With r²SCAN with spin–orbit coupling, we obtain for holes in Al₄TiO₈ in C2/m (remark: The holes are so heavy that they may hop rather than move in bands, which the calculation assumes) a thermopower at 900 K for a doping level of 1e+18 cm⁻³ of 846 μV K⁻¹, a thermopower at 900 K for a doping level of 1e+19 cm⁻³ of 648 μV K⁻¹, a thermopower at 900 K for a doping level of 1e+20 cm⁻³ of 449 μV K⁻¹ and a thermopower at 900 K for a doping level of 1e+21 cm⁻³ of 252 μV K⁻¹.
With r²SCAN+rVV10, we obtain for BiInS in C2/m an in-plane electron effective mass of 0.14 m0, an electron density-of-states effective mass of 0.25 m0, a NC (300 K) of 3.2e+18 cm⁻³, an energy separation to the next conduction band of 0.67 eV, an effective mass (holes) of 0.33 m0 and an in-plane hole mass of 0.22 m0.
Calculations on trimanganese silicide in P6₃/mmc (parallel (FM) spin order) with LDA (remark: doubtful) yield a volume of 10 Å3/atom. When Mn3Si (Fm-3m) is measured, the volume is 11.71 Å³/atom (diffraction).
With r²SCAN+D3(BJ), we obtain for C₈H₂₆Al₂N₄ in P1̄ (4.5 GPa) a CBM effective mass of 1.37 m0.